compound & space group & theory & E$_f$ [eV/atom] & experimental value \\
\hline
Ag$_3$BiCl$_6$ & R$\bar{3}$, rhombohedral & r2SCAN+rVV10 & -0.87 & - \\
RbCrI$_3$ & C2/c, monoclinic & r2SCAN+rVV10 & -1.03 & - \\
RaPbBr$_4$ & R$\bar{3}$m, rhombohedral & vdW-DF-cx & -1.53 & - \\
Hf$_2$TaC$_2$N & P$\bar{3}$m1, trigonal & DFT (PBEsol) & -1.29 & - \\
La2Lu2Hf3O12 & P-1 & DFT (PBE) & -3.47 & - \\
CoNiH2 & R-3m & r2SCAN meta-GGA & 0.06 & - \\
PbSnF$_4$ & Aem2, orthorhombic & r2SCAN+rVV10 & -2.53 & - \\
Ca$_2$NbO$_3$N & Pca2$_1$, orthorhombic & r2SCAN+rVV10 & -2.77 & - \\
Ni$_3$CoO$_4$ & Pm$\bar{3}$m, cubic & r2SCAN meta-GGA & -1.14 & - \\
PdAu$_2$Bi$_3$ & P6$_3$22, hexagonal & r2SCAN meta-GGA & -0.12 & - \\
NaOCN & R3m, rhombohedral & r2SCAN meta-GGA & -1.04 & formation enthalpy -405 kJ/mol, or -1.05 eV/atom (298.15 K, critically evaluated thermochemical data) \\
KTaF$_6$ & P6$_3$/mmc, hexagonal & r2SCAN meta-GGA & -3.50 & - \\
Y$_2$V$_{17}$B$_3$ & R$\bar{3}$m, rhombohedral & DFT (PBE) & 0.03 & - \\
Au$_2$Cd$_2$Pb & I4/mmm, tetragonal & r2SCAN meta-GGA & -0.08 & - \\
SrTi(PO$_4$)$_2$ & C2/c, monoclinic & r2SCAN meta-GGA & -2.95 & - \\
K$_3$TaTe$_4$ & I$\bar{4}$3m, cubic & r2SCAN+rVV10 & -0.92 & - \\